The electron affinity is 0.49 eV for rubidium, 0.052 eV for strontium, 0.31 eV for yttrium and 0.43 eV for zirconium.